## HBO2 [Cc]
r²SCAN+D4 results
calculated bandgap: 7.91 eV

## PtS [P42/mmc], uniaxially strained by -1.5% along [001]
LDA results
calculated bandgap: 0.43 eV
expt.: unstrained PtS (P42/mmc): optical gap = 1.4 eV (at an unstated temperature, by diffuse reflectance)

## GeAsSe [Pnna], sheet, 2 layers
LDA results
calculated direct band gap: 1.606 eV

## Mg4S5O18 [P-1]
r²SCAN+rVV10 results
B0: 71 GPa

## AlB2-type TiB2 [P6/mmm], +1% biaxial strain in the (0001) plane
r2SCAN results
cell volume per atom: 8.6 Å^3/atom
expt.: unstrained TiB2 (P6/mmm): volume = 8.59 Å³/atom (diffraction)

## Y2O3 [Ia-3], temperature: 300, grain: 20
Boltzmann equation in PET-MAD, on a structure that the potential relaxed and DFT didn't results
MLIP-BTE fraction of phonon thermal conductivity arising from intermode tunneling at 300 K: 7 %
four-phonon scattering fraction for heat-carrying phonons at 300 K (BTE, MLIP): 2 %
mean free path above which phonons carry half of the heat at 300 K (Boltzmann transport, machine-learned potential): 120.0 nm
mean phonon thermal conductivity κph at 300 K and 20 nm grain size from the Boltzmann transport equation with a machine-learned interatomic potential: 3.76 W/(m·K)

## PdNiSiGe [P21], 2:2 superlattice
MACE-MPA-0 (machine-learned potential) results
E_f: -0.42 eV per atom

## Ti2FeOs [Fm-3m]
r2SCAN results
intrinsic resistivity at 300 K: 5.9 μΩ·cm

## ScSn3F9 [R-3]
r²SCAN+rVV10 results
E_f: -2.99 eV per atom

## antifluorite K2Se
PBEsol results
cell volume per atom: 36.4 Å^3/atom
expt.: volume = 37.69 Å³/atom (diffraction)

## Sc2ZrO5 [P-1]
LDA results
electronic dielectric constant: 4.95
minimum optical phonon frequency at q = 0: 121 cm-1
maximum zone-center phonon frequency with LO-TO splitting: 753 cm-1
mean wavenumber of the polar vibrational modes: 264 cm-1

## Na3WO4Cl [P21]
r2SCAN results
net spin moment: 0.00 Bohr magnetons per atom